Computed values

Compound & Symmetry & System & Theory & Volume per atom [Å³ per atom] & experiment \\
\hline
Ti2Ni2Rh2GaAl & P-4m2 & - & DFT (r2SCAN) & 13.3 & - \\
Mg$_{4}$SSe$_{2}$Te & I$\bar{4}$2m, no. 121 & - & DFT (r2SCAN) & 26.9 & - \\
TiZnAl$_{2}$ & I4/mmm, no. 139 & - & BEEF-vdW & 16.0 & - \\
Ag$_{2}$SnTe$_{2}$S & Cc, no. 9 & - & DFT (r2SCAN) & 30.0 & - \\
Ca$_{2}$GeO$_{4}$ (dicalcium germanate) & I4/mmm, no. 139 & at 16 GPa & hybrid DFT (HSE06) & 10.7 & Ca2GeO4 (Pnma) at ambient pressure: volume 14.46 Å³/atom (295 K, diffraction) \\
GaAlBN$_{3}$ & Cc, no. 9 & - & DFT (r2SCAN) & 10.3 & - \\
CdMg4S2Se3 & Imm2 & - & PET-OMAD-S (machine-learned potential) & 25.1 & - \\
Hf$_{3}$CO$_{2}$ & Immm, no. 71 & +1% biaxial strain in the (001) plane & DFT (r2SCAN) & 12.2 & - \\
Hf$_{3}$TaC & Pm$\bar{3}$m, no. 221 & - & DFT (r2SCAN) & 18.1 & - \\
MgLa$_{3}$O & Pm$\bar{3}$m, no. 221 & at 1 GPa & vdW-DF2 & 28.3 & - \\
Mg4GeO6 & R-3m & - & hybrid DFT (HSE06) & 10.4 & - \\
AgVBr4 & C2/c & - & r²SCAN+U+rVV10 & 26.6 & - \\
Ni4IrCu3 & P2/c & - & DFT (r2SCAN) & 11.4 & - \\
CsEr6CI12 & R-3 & - & hybrid DFT (HSE06) & 37.4 & volume 36.84 Å³/atom (diffraction) \\
Sr$_{3}$Au$_{2}$Ga$_{9}$ & Immm, no. 71 & - & DFT (r2SCAN) & 20.8 & - \\
orthorhombic caesium lead bromide & Pnma, no. 62 & - & DFT-PBE & 41.9 & volume 39.83 Å³/atom (diffraction) \\
Pd$_{2}$Cd$_{3}$ & P$\bar{3}$m1, no. 164 & - & HSE03 & 20.0 & - \\
Y$_{4}$C$_{7}$ & P2$_{1}$/c, no. 14 & - & DFT (r2SCAN) & 14.5 & - \\
V$_{5}$Au & Cmmm, no. 65 & - & DFT-PBEsol & 13.5 & - \\
CaRu3O12 & R3c & - & DFT (r2SCAN) & 18.6 & - \\
CrMn$_{6}$B$_{2}$ & Immm, no. 71 & - & DFT (r2SCAN) & 11.5 & - \\
AgAl$_{4}$ & Immm, no. 71 & - & DFT (r2SCAN) & 16.3 & - \\
SbB$_{3}$O$_{6}$ & C2, no. 5 & - & r²SCAN+rVV10 & 10.7 & - \\
YZnF$_{5}$ & C2/c, no. 15 & - & DFT (r2SCAN) & 14.5 & - \\
C15H8Co2MoO8 & P-1 & - & r²SCAN+rVV10 & 11.7 & - \\
LaFe$_{2}$Zn$_{2}$C & P4/mmm, no. 123 & - & DFT-PBEsol & 13.8 & - \\
ZrRu$_{4}$Zn$_{2}$Ge & P4/mmm, no. 123 & - & DFT (r2SCAN) & 14.4 & - \\
La$_{2}$NiPtPd$_{4}$B & I4mm, no. 107 & - & MACE-MPA-0 (machine-learned potential) & 17.3 & - \\
InBi & P4/nmm & - & r²SCAN+rVV10 & 30.5 & volume 29.88 Å³/atom (diffraction) \\
Ta$_{3}$Ni & Pm$\bar{3}$n, no. 223 & - & TM & 16.1 & - \\
NiW$_{2}$O$_{7}$ & P$\bar{1}$, no. 2 & - & r²SCAN+U+rVV10 & 11.2 & - \\
LiCo2GaO4 & I-42m & - & DFT-PBEsol & 10.9 & - \\